Calculated properties

Ru<sub>2</sub>SiP (space group Pmn2<sub>1</sub>) by DFT (r2SCAN) -> compression modulus 242 GPa
fcc calcium (space group Fm-3m), at 3 GPa by DFT (PBEsol) -> compression modulus 26 GPa; vs experiment: Ca (fcc, Fm-3m) at ambient pressure: bulk modulus 17.2 GPa (298 K, annealed)
Zn<sub>2</sub>STe (space group R3m), +1.5% biaxial strain in the (0001) plane by DFT (PBEsol) -> compression modulus 55 GPa
zirconium titanium nitride ZrTi<sub>4</sub>N<sub>5</sub> (space group C2/m) by DFT (r2SCAN) -> compression modulus 277 GPa
Ti-Mo compound TiMo (space group Pm-3m) by PET-OMAD-S (machine-learned potential) -> compression modulus 161 GPa
calcium yttrium gold silicide CaYAu<sub>2</sub>Si<sub>2</sub> (space group P-6m2) by DFT (r2SCAN) -> compression modulus 65 GPa
niobium diphosphide (NbP<sub>2</sub>) (space group C2/m) by PET-OMAD-S (machine-learned potential) -> compression modulus 146 GPa
ferroelectric LiNbO3 (space group R3c), at 16 GPa by PET-OMAD-S (machine-learned potential) -> compression modulus 169 GPa; vs experiment: LiNbO3 (trigonal, R3c) at ambient pressure: bulk modulus 117.38 GPa (single crystal, 298 K, Hill average of single-crystal constants, adiabatic, ultrasonic pulse)
Al4As3P (space group P-43m) by DFT (PBEsol) -> compression modulus 76 GPa
Tl<sub>2</sub>Sb<sub>2</sub>S (space group R-3m) by r2SCAN+rVV10 -> compression modulus 20 GPa
silver telluride Ag<sub>6</sub>Te (space group P4/mmm) by r2SCAN+rVV10 -> compression modulus 81 GPa
zirconium hafnium nitride Zr<sub>2</sub>HfN<sub>3</sub> (space group P-3m1) by DFT (PBEsol) -> compression modulus 273 GPa
Eu-Mg compound EuMg<sub>2</sub> (space group P6/mmm) by DFT (PBE) -> compression modulus 24 GPa
rubidium tin sulfide RbSnS<sub>4</sub> (space group P2<sub>1</sub>/c) by r2SCAN+rVV10 -> compression modulus 22 GPa
VMo2C2 (space group Pbcn) by DFT (r2SCAN) -> compression modulus 279 GPa
gadolinium borate (GdBO<sub>3</sub>) (space group P2<sub>1</sub>/m) by r2SCAN+rVV10 -> compression modulus 128 GPa; vs experiment: GdBO3 (monoclinic pseudo-vaterite, C2/c): bulk modulus 170 GPa (nanostructure, 300 K, synchrotron powder XRD in diamond anvil cell)
lanthanum yttrium selenide LaYSe<sub>2</sub> (space group R-3m) by DFT (r2SCAN) -> compression modulus 78 GPa
NaLi2Rh3O6 (space group C2/m) by DFT (PBEsol) -> compression modulus 129 GPa
AgMo3 (space group P4/mmm) by DFT (r2SCAN) -> compression modulus 184 GPa
zinc-blende CdTe (space group F-43m), -0.5% biaxial strain in the (001) plane by DFT (PBEsol) -> compression modulus 42 GPa; vs experiment: unstrained CdTe (F-43m): bulk modulus 42.1 GPa
Mo<sub>2</sub>SiP (space group P-6m2) by DFT (r2SCAN) -> compression modulus 218 GPa
Na<sub>4</sub>H<sub>3</sub>I (space group Pm-3m) by PET-OMAD-S (machine-learned potential) -> compression modulus 17 GPa
ZnMoN2 (space group P63mc) by DFT (r2SCAN) -> compression modulus 259 GPa
RbSrBi (space group Pnma) by r2SCAN+rVV10 -> compression modulus 20 GPa